compound & space group & system & method & remark & result & measured \\
\hline
Co2PdPt5 & I4/mmm & +2.4% axial strain in the [001] direction & PBEsol+DMFT & - & electronic specific heat coefficient 194.40 mJ/(mol K²) & - \\
W3NiP4 & Pm & - & r2SCAN & - & E_hull 103 meV/atom; cohesive energy E_c 5.63 eV per atom; total density of states (TDOS) at E_F 0.59 per eV per atom; unrenormalised electronic heat capacity coefficient 11.12 mJ/(mol K²); mass density 10.83 g/cm^3; ΔH_f (incl. SOC) -0.347 eV per atom & - \\
La5Sn3C & P63/mcm & - & r2SCAN & - & E_hull 47 meV/atom; cohesive energy E_c 4.87 eV per atom; total density of states (TDOS) at E_F 0.74 per eV per atom; unrenormalised electronic heat capacity coefficient 15.66 mJ/(mol K²); mass density 6.41 g/cm^3; ΔH_f (incl. SOC) -0.754 eV per atom & - \\
Fe6Rh5Ir & Immm & - & r2SCAN & - & E_hull 7 meV/atom; cohesive energy E_c 5.42 eV per atom; total density of states (TDOS) at E_F 0.84 per eV per atom; unrenormalised electronic heat capacity coefficient 23.9 mJ/(mol K²); mass density 10.73 g/cm^3; ΔH_f (incl. SOC) -0.219 eV per atom & - \\
Ga3Sn4 & C2/m & - & r2SCAN & - & E_hull 147 meV/atom; cohesive energy E_c 2.93 eV per atom; total density of states (TDOS) at E_F 0.45 per eV per atom; unrenormalised electronic heat capacity coefficient 7.35 mJ/(mol K²); mass density 6.73 g/cm^3; ΔH_f (incl. SOC) 0.148 eV per atom & - \\
Rh2SbTe2 & P63/mmc & - & r2SCAN+rVV10 & - & E_hull 46 meV/atom; cohesive energy E_c 4.35 eV per atom; total density of states (TDOS) at E_F 0.40 per eV per atom; unrenormalised electronic heat capacity coefficient 4.65 mJ/(mol K²); mass density 8.76 g/cm^3; ΔH_f (incl. SOC) -0.454 eV per atom & - \\
Fe2PdMn6 & C2/m & - & PBEsol+DMFT & not the ground state & electronic specific heat coefficient 87.219 mJ/(mol K²) & - \\
Co2PtAl3 & P4/mmm & - & PBEsol+DMFT & - & electronic specific heat coefficient 5.442 mJ/(mol K²) & - \\
orthorhombic BaF2 & Pnma & - & r2SCAN & - & lowest optical-branch frequency at the BZ center (negative for an imaginary mode) 44.26 cm⁻¹; isotropically averaged linear thermal expansion coefficient (TEC) at 300 K 20.70 ppm/K; Grüneisen coefficient at a temperature of 300 K 1.765; heat capacity at constant pressure (300 K) 71.94 J/(mol K); S_298.15 97.98 J/(mol K) & BaF2 (Fm-3m): Grüneisen parameter 1.61 (from thermal expansion, bulk modulus and specific heat, thermoelastic data), heat capacity 71.1 J/(mol K) (300.7 K), standard entropy 96.4 J/(mol K) (298 K) \\
ordered W0.625Mo0.375 & P4/mmm & - & r2SCAN & - & E_hull 4 meV/atom; cohesive energy E_c 7.09 eV per atom; total density of states (TDOS) at E_F 0.45 per eV per atom; unrenormalised electronic heat capacity coefficient 1.05 mJ/(mol K²); mass density 15.85 g/cm^3; ΔH_f (incl. SOC) 0.005 eV per atom & - \\
Ta4Nb2W5 & P-1 & - & r2SCAN & - & E_hull 46 meV/atom; cohesive energy E_c 7.73 eV per atom; total density of states (TDOS) at E_F 0.82 per eV per atom; unrenormalised electronic heat capacity coefficient 21.2 mJ/(mol K²); mass density 16.34 g/cm^3; ΔH_f (incl. SOC) -0.042 eV per atom & - \\
Ca2MgPd4Si3 & P-4m2 & - & r2SCAN & - & E_hull 39 meV/atom; cohesive energy E_c 4.39 eV per atom; total density of states (TDOS) at E_F 0.50 per eV per atom; unrenormalised electronic heat capacity coefficient 11.7 mJ/(mol K²); mass density 5.64 g/cm^3 & - \\
PdNb4S8 & P63/mmc & - & r2SCAN & - & E_hull 0.0 meV/atom; cohesive energy E_c 5.28 eV per atom; total density of states (TDOS) at E_F 0.64 per eV per atom; unrenormalised electronic heat capacity coefficient 19.8 mJ/(mol K²); mass density 5.08 g/cm^3 & - \\
MgAs2O6 & P-31m & - & r2SCAN, quasi-harmonic to first order, at constant pressure, with the electrons' part, if any & - & heat capacity at constant pressure at 300 K (r2SCAN) 153.0 J/(mol K) & - \\
EuCuP2O7 & P-1 & - & r2SCAN+U & - & E_hull 0.0 meV/atom; total density of states (TDOS) at E_F 0.64 per eV per atom; unrenormalised electronic heat capacity coefficient 16.6 mJ/(mol K²); mass density 5.04 g/cm^3 & - \\
Pd2Cu5Zn & Pbam & - & r2SCAN & - & E_hull 16 meV/atom; cohesive energy E_c 3.84 eV per atom; total density of states (TDOS) at E_F 0.22 per eV per atom; unrenormalised electronic heat capacity coefficient 4.16 mJ/(mol K²); mass density 9.84 g/cm^3 & - \\
Ba2NbWN5 & Cmc21 & - & r2SCAN & - & isochoric molar heat capacity at 50 K 45.9 J/(mol K); isochoric molar heat capacity at 100 K 90.9 J/(mol K); isochoric molar heat capacity at 200 K 144.9 J/(mol K); isochoric molar heat capacity at 298 K 174.6 J/(mol K); isochoric molar heat capacity at 600 K 207.9 J/(mol K); isochoric molar heat capacity at 1000 K 217.8 J/(mol K) & - \\
spodiosite-type Ca2(AsO4)Cl & - & - & r2SCAN & - & isochoric molar heat capacity at 50 K 28.8 J/(mol K); isochoric molar heat capacity at 100 K 80.0 J/(mol K); isochoric molar heat capacity at 200 K 132.8 J/(mol K); isochoric molar heat capacity at 298 K 157.6 J/(mol K); isochoric molar heat capacity at 600 K 184.8 J/(mol K); isochoric molar heat capacity at 1000 K 193.6 J/(mol K) & - \\
Y7SiS5 & Cmcm & - & r2SCAN & - & E_hull 22 meV/atom; cohesive energy E_c 5.62 eV per atom; total density of states (TDOS) at E_F 0.49 per eV per atom; unrenormalised electronic heat capacity coefficient 14.9 mJ/(mol K²); mass density 4.62 g/cm^3 & - \\
TaTi4C5 & I4/m & - & PBEsol+DMFT & - & electronic specific heat coefficient 5.35 mJ/(mol K²) & - \\
YIr2 & P63/mmc & - & r2SCAN & - & E_hull 0.0 meV/atom; cohesive energy E_c 6.99 eV per atom; total density of states (TDOS) at E_F 0.23 per eV per atom; unrenormalised electronic heat capacity coefficient 1.59 mJ/(mol K²); mass density 14.71 g/cm^3; ΔH_f (incl. SOC) -0.876 eV per atom & YIr2 (Fd-3m): formation enthalpy -178 kJ/mol (by direct-synthesis calorimetry) \\
Y6Pt13Al4 & Im-3m & - & r2SCAN & - & vibrational contribution to the entropy at 50 K 113 J/(mol K); vibrational contribution to the entropy at 100 K 329 J/(mol K); vibrational contribution to the entropy at 200 K 651 J/(mol K); vibrational contribution to the entropy at 298 K 865 J/(mol K); vibrational contribution to the entropy at 600 K 1254 J/(mol K); vibrational contribution to the entropy at 1000 K 1543 J/(mol K) & - \\
Sc5Fe4Cu & P4/mmm & - & PBEsol+DMFT & - & electronic specific heat coefficient 49.08 mJ/(mol K²) & - \\
Ag5AuF8 & I-4 & - & r2SCAN & - & isochoric molar heat capacity at 50 K 133 J/(mol K); isochoric molar heat capacity at 100 K 223 J/(mol K); isochoric molar heat capacity at 200 K 295 J/(mol K); isochoric molar heat capacity at 298 K 321 J/(mol K); isochoric molar heat capacity at 600 K 342 J/(mol K); isochoric molar heat capacity at 1000 K 346 J/(mol K) & - \\